Compound  Symmetry  System  Method  Remark  Result  experimental value
Mn6CoZnC2  Fm-3m  -  DFT (r2SCAN)  -  net magnetic moment μ 2.11 Bohr magnetons per atom  -
K2Te3  C2/c  gap: HSE06, wavelength: 589, thickness: 500  r2SCAN with independent particles and HSE06's gap, where absorption reaches 1 per μm  by direct transitions alone, 0.66 eV above the indirect gap  optical absorption edge taken at α = 1 μm⁻¹ 1.90 eV  -
Lu2HfB6  R-3m  -  DFT (PBEsol)  -  B_0 213 GPa  -
Pr4Sc5Rh7O24  P21  -  DFT (r2SCAN)  -  theoretical density 6.86 g/cc; formation energy with respect to competing phases 44 meV per atom  -
rock-salt tantalum carbide  Fm-3m  pressure: 16 GPa  DFT (LDA)  -  cell volume per atom 10.3 Å³/atom  TaC (Fm-3m) at ambient pressure: volume 11.04 Å³/atom (diffraction)
Si2 Ti1 V1  P4/mmm  -  DFT (PBEsol)  without LO-TO splitting  top zone-centre optical mode 443 cm^-1  -
rock-salt CaO  Fm-3m  at 12 GPa  PBE0@PBE  -  calculated band gap 6.32 eV  CaO (Fm-3m) at ambient pressure: band gap 7.03 eV
WP2  Cmc21  -  r2SCAN+rVV10  -  ΔE_f -0.42 eV per atom  -
Ge3 Pb2 Y3  Cmcm  -  r2SCAN+rVV10  -  theoretical density 7.70 g/cc; formation energy with respect to competing phases 59 meV per atom; cohesive energy (E_coh) 4.62 eV per atom; DOS at the Fermi level 0.46 per eV per atom  -
Pt2In3  P-3m1  -  DFT (r2SCAN)  -  ρ_0λ along c 28.09 10⁻¹⁶ Ω m²  -
FeSi-type ZrSb  -  -  DFT (r2SCAN)  -  ΔE_f -0.81 eV per atom  -
I4 Pb1 Sn1  Pmm2  -  r2SCAN+rVV10  -  theoretical density 5.44 g/cc; formation energy with respect to competing phases 37 meV per atom; cohesive energy (E_coh) 2.63 eV per atom  -
Ge, doped with 10^20.42 cm⁻³ Al, grown at 700 °C  -  -  VASP (PBEsol with hybrid band edges)  -  log₁₀ of the valence-band hole concentration in cm⁻³ 20.42; decimal logarithm of the solubility in atoms per cubic centimetre 20.23  -
Au1 Cd2 Cs1 P2  C2/m  -  r2SCAN+rVV10  -  net magnetic moment μ 0.00 Bohr magnetons per atom  -
tetradymite-type Sb2Te2S  R-3m  -  hybrid DFT (HSE06)  -  calculated minimum direct energy gap 0.64 eV  -
Ge1 Mg1 Na2 S4  I-4  -  DFT (r2SCAN)  -  theoretical density 2.37 g/cc; cohesive energy (E_coh) 3.60 eV per atom  -
ordered Mg0.75Zn0.25O  I4/mmm  +1.2% biaxial strain parallel to (001)  DFT (PBEsol)  -  elastic stiffness constant C33 294.1 GPa; elastic stiffness constant C44 127.2 GPa; E_strained − E_unstrained 2.105 meV per atom; mean in-plane stress σ_∥ (positive = tensile) 3.373 GPa; Poisson's ratio (Voigt–Reuss–Hill average) 0.226; longitudinal sound velocity v_l (polycrystalline) 8.193 km/s  -
AlCu  R-3m  -  DFT (r2SCAN)  -  average DOS within approximately ±0.2 eV of the Fermi level 0.298 states/eV per atom  -
Au1 Li1 O2 Pd1  Imm2  -  DFT (LDA)  doubtful: it includes the strain energy of another functional's geometry  ΔE_f -0.80 eV per atom  -
tritin tetroxide (Sn3O4)  P21/c  -  hybrid DFT (HSE06)  -  calculated band gap 2.76 eV  Sn3O4 (P21/c): band gap 2.46 eV (powder, nanostructure, UV-vis diffuse reflectance)
lithium thiophosphate (Li3PS4)  P-43m  -  hybrid DFT (HSE06)  -  calculated minimum direct energy gap 4.26 eV  -
NiIr5Si4  P3m1  -  DFT (r2SCAN)  -  ΔE_f -0.61 eV per atom  -
CoNi3Al4  Im-3m  -  DFT (LDA)  -  net magnetic moment μ 0.00 Bohr magnetons per atom  -
half-Heusler sodium zinc antimonide  -  -  hybrid DFT (HSE06)  -  calculated minimum direct energy gap 0.66 eV; theoretical density 4.96 g/cc  -
Al2 Cu1 Ir1  P-6m2  -  DFT (PBEsol)  -  elastic stiffness constant C33 299.0 GPa; elastic stiffness constant C44 68.52 GPa; Poisson's ratio (Voigt–Reuss–Hill average) 0.301; longitudinal sound velocity v_l (polycrystalline) 5.286 km/s; transverse wave speed c_T in a polycrystalline solid 2.822 km/s; Debye temperature from elastic wave velocities 391.1 K  -
Se1 Sn1 Te1 Zn1  R3m  indium incorporated on the tin sublattice, substituted fraction x = 1/7  DFT (PBE)  -  average DOS within approximately ±0.4 eV of the Fermi level 0.245 states/eV per atom  -
HgSnF6  R-3  -  hybrid DFT (HSE06)  -  calculated minimum direct energy gap 4.51 eV  -
α-Ta2C  P-3m1  -  DFT (PBEsol)  -  electrical resistivity due to phonon scattering at 300 K along the least resistive direction 12.94 micro-ohm cm; resistivity anisotropy ρ_max/ρ_min 1.23; phonon-limited electrical resistivity at 77 K from the Ziman formula 1.99 micro-ohm cm; phonon-limited TCR at 300 K 0.40 % per K; electron momentum relaxation time at 300 K (Drude model) 26.1 fs; Drude plasma frequency ω_p from PBEsol 3.56 eV  -
Al1 Cu2 Ni1  P2/m  -  DFT (PBEsol)  -  transverse wave speed c_T in a polycrystalline solid 2.541 km/s; Debye temperature from elastic wave velocities 375.7 K  -
sodium bismuth fluoride (NaBiF4)  R-3m  (11-20) surface plane, 4.0 Å slab  HSE06@PBE  -  calculated band gap 6.02 eV  -
Ba1 F4 Pd1  I4/mcm  -  hybrid DFT (HSE06)  -  calculated band gap 3.78 eV  -
Br3 La3 Si1  Pm-3m  -  r2SCAN+rVV10  -  net magnetic moment μ 0.00 Bohr magnetons per atom  -